r²SCAN run on TbPS (space group No. 62), absolute temperature 300 K finished: median velocity of phonons carrying heat along the worst-conducting direction = 1.9 km s⁻¹, median lifetime of the phonons responsible for heat conduction along the hardest heat-flow direction = 21 ps
r²SCAN run on Ga3AlN4 (space group No. 31), temperature: 300 finished: c-axis phonon thermal conductivity κph at T = 300 K (Boltzmann transport equation, r²SCAN meta-GGA) = 137.04 W/(m·K)
optB88-vdW run on BaCrO4(001) surface (space group No. 63), 7.9 Å thick finished: calculated lowest direct band-gap energy E_dir = 2.933 eV [measured: bulk BaCrO4 (Pnma): band gap = 2.63 eV (powder, UV-visible diffuse reflectance)]
r²SCAN+rVV10 run on Bi(0001) contact to PtSe2 monolayer finished: rigid work of separation = 0.319 J m-2, vertical distance between the monolayer and the surface = 3.11 Å, WF of the contact = 3.98 eV, vacuum level (VL) shift due to the added sheet = 0.536 eV
r²SCAN+U run on Y2BiFeO7 (space group No. 74) finished: main component Vzz of the EFG tensor at Bi = 35.3 ×10²¹ V/m², bismuth electric field gradient (EFG) asymmetry parameter = 0.40, abs(CQ) for Bi = 361 MHz, highest NQR transition frequency for Bi = 59.3 MHz, main component Vzz of the EFG tensor at Fe = -6.83 ×10²¹ V/m², iron electric field gradient (EFG) asymmetry parameter = 0.95
r²SCAN+rVV10 run on BaMoO3(110) [Pm-3m] on Mo3Ge(110) [Pm-3n] finished: ideal work of separation = 2.47 J m-2, shortest distance across the interface = 2.04 Å, ΔΦ (BaMoO3 relative to Mo3Ge) = -0.52 eV
SevenNet-0 (machine-learned potential) run on CrRh2(010) surface (space group No. 63), 6.8 Å thick finished: surface energy per unit area = 2.3 J m-2
r²SCAN run on Mn2AsF (space group No. 24) finished: calculated band gap = 0.0 eV
r²SCAN run on Mg2AgGaTe4 (space group No. 121) finished: average volume per atom = 32 Å^3/atom
r²SCAN run on Ti6InSn (space group No. 200) finished: modulus of rigidity (G) = 63.4 GPa, Young's modulus = 160 GPa, transverse contraction ratio = 0.26, calculated density = 5.89 g cm⁻³, incompressibility K = 112 GPa, universal elastic anisotropy index = 0.31
r²SCAN+rVV10 shifted to the HSE06 gap run on C18H28N2O2 (space group P-1) finished: refractive index in the long-wavelength limit = 1.69, ion-clamped dielectric constant = 2.86, 589 nm refractive index = 1.72, long-wavelength birefringence = 0.167, double refraction for 589 nm light = 0.191, reciprocal dispersive power = 32
r²SCAN run on Ti4AuAlN2 (space group No. 187) finished: mean Bader effective charge QB of Ti = 1.46 e, mean Bader effective charge QB of Au = -1.19 e, mean Bader effective charge QB of Al = -0.85 e, mean Bader effective charge QB of N = -1.90 e
r²SCAN run on Cu2ZnSiSe4 (space group I-4) finished: nearest-neighbour Si–Se distance = 2.31 Å, nearest-neighbour Cu–Se distance = 2.40 Å, nearest-neighbour Zn–Se distance = 2.45 Å
HSE06 + SOC run on Ba4HfTi3O12 (space group No. 107), electrons finished: Seebeck coefficient S at T = 600 K and doping concentration 1e+18 cm⁻³ = -616 uV/K, Seebeck coefficient S at T = 600 K and doping concentration 1e+19 cm⁻³ = -419 uV/K, Seebeck coefficient S at T = 600 K and doping concentration 1e+20 cm⁻³ = -233 uV/K, Seebeck coefficient S at T = 600 K and doping concentration 1e+21 cm⁻³ = -109 uV/K
r²SCAN run on La4Pd2Ag5 (space group No. 10) finished: imaginary part of the interband dielectric function at 3 eV = 9.1, imaginary part of the interband dielectric function at 5 eV = 5.7
r²SCAN run on Be2SnSiP4 (space group I-4) finished: modulus of rigidity (G) = 63 GPa, Young's modulus = 154 GPa
GGA-PBEsol run on zircon-type LuVO4 (space group No. 141), Ni at the vanadium position, substituted fraction x = 1/6 finished: total magnetic moment per cell = 1 μB, largest local magnetic moment (spin contribution) = 0.481 μB
r²SCAN run on Hf6MnOs5 (space group No. 71) finished: modulus of rigidity (G) = 121 GPa, Young's modulus = 307 GPa
r²SCAN run on Sr2PtGaN (space group No. 11) finished: calculated Eg (with SOC) = 0.00 eV
r²SCAN+rVV10 shifted to the HSE06 gap run on Ra3SrTe4 (space group Cmmm) finished: calculated optical absorption onset relative to Eg = 0.26 eV, threshold energy for direct absorption of 10 per micrometer = 3.08 eV, α at 589 nm (direct transitions only) = 0.00 per μm, ideal solar cell efficiency for a 0.5 μm thick absorber with direct absorption only = 7.8 %
Boltzmann equation in r²SCAN+rVV10, with S's mass set to 72.6 run on orthorhombic GeS (space group Pnma), temperature: 300, mass of: S, mass: 72.6 finished: wave-like tunneling fraction of the lattice thermal conductivity at 300 K from the Boltzmann transport equation in r2SCAN with the mass of one element altered = 3.35 %, four-phonon scattering fraction for heat-carrying modes at 300 K from the Boltzmann transport equation with r2SCAN and an altered atomic mass for one element = 8.8 %, Λ50 at 300 K (phonon BTE, r2SCAN, mass of one element changed) = 21.7 nm, κph,a (300 K, r2SCAN BTE, modified mass for one atomic species) = 1.63 W/(m·K), b-direction κph at 300 K from the Peierls–Boltzmann equation at the r²SCAN level, with one element assigned a different atomic mass = 10.61 W/(m·K), κph ∥ c (300 K, phonon BTE, DFT-r2SCAN, modified mass for one element) = 4.13 W/(m·K)
r²SCAN+rVV10 shifted to the HSE06 gap run on C12H26N2O10 (space group No. 2) finished: refractive index in the long-wavelength limit = 1.57, ion-clamped dielectric constant = 2.46, 589 nm refractive index = 1.58, long-wavelength birefringence = 0.154, double refraction for 589 nm light = 0.162, reciprocal dispersive power = 70
r²SCAN+rVV10 run on Sn6P2Se3S (space group No. 12) finished: average interband dielectric loss factor ε″ over the 800–2500 nm band = 13
r²SCAN run on Ta2MnAl3 (space group No. 166) finished: calculated density = 9.05 g cm⁻³, E_compound − E_competing phases = -38 meV atom⁻¹, E_coh = 5.35 eV/atom, density of states at the Fermi level = 0.50 per eV per atom
r²SCAN + SOC run on Sr2La2MgTi3O12 (space group No. 1), electrons finished: Seebeck coefficient S at T = 300 K and doping concentration 1e+18 cm⁻³ = -566 uV/K, Seebeck coefficient S at T = 300 K and doping concentration 1e+19 cm⁻³ = -368 uV/K, Seebeck coefficient S at T = 300 K and doping concentration 1e+20 cm⁻³ = -170 uV/K, Seebeck coefficient S at T = 300 K and doping concentration 1e+21 cm⁻³ = -27 uV/K
r²SCAN+rVV10 with HSE06 band edges run on gamma-GaSe (space group R3m), Br on Se's site, site 3a at 0 0 0.29 finished: unpaired electron count at charge +1 = 0.00, unpaired electron count at charge 0 = 1, unpaired electron count at charge -1 = 0.00
r²SCAN run on Ca2CoIr3 (space group No. 166) finished: total magnetic moment per atom = 0.3 μ_B/atom
r²SCAN+rVV10 run on LaMnInSe3 (space group No. 62) finished: ΔHf = -1.3 eV/atom
r²SCAN+rVV10 shifted to the HSE06 gap run on NbI3 (space group No. 12) finished: calculated optical absorption onset relative to Eg = 0.01 eV, threshold energy for direct absorption of 10 per micrometer = 1.35 eV, ideal solar cell efficiency for a 0.5 μm thick absorber with direct absorption only = 30.9 %
G0W0+BSE run on C6H4F8N2O6 (space group P-1), +0.8% biaxial strain in the (100) plane finished: exciton binding energy (lowest direct state) = 5.333 eV, lowest optically allowed excitonic transition energy = 7.129 eV, refractive index at λ = 589 nm from the Bethe–Salpeter equation = 1.459
r²SCAN run on UMoC2 (space group Pnma) finished: imaginary part of the interband dielectric function at 0.5 eV = 59, imaginary part of the interband dielectric function at 0.75 eV = 46, imaginary part of the interband dielectric function at 1 eV = 37, imaginary part of the interband dielectric function at 1.25 eV = 29, imaginary part of the interband dielectric function at 1.5 eV = 25, imaginary part of the interband dielectric function at 2 eV = 19
r²SCAN run on Ba5Er2Al2ZrO13 (space group No. 194) finished: mean Bader effective charge QB of Ba = 1.57 e, mean Bader effective charge QB of Er = 2.17 e, mean Bader effective charge QB of Al = 2.55 e, mean Bader effective charge QB of Zr = 2.61 e, mean Bader effective charge QB of O = -1.53 e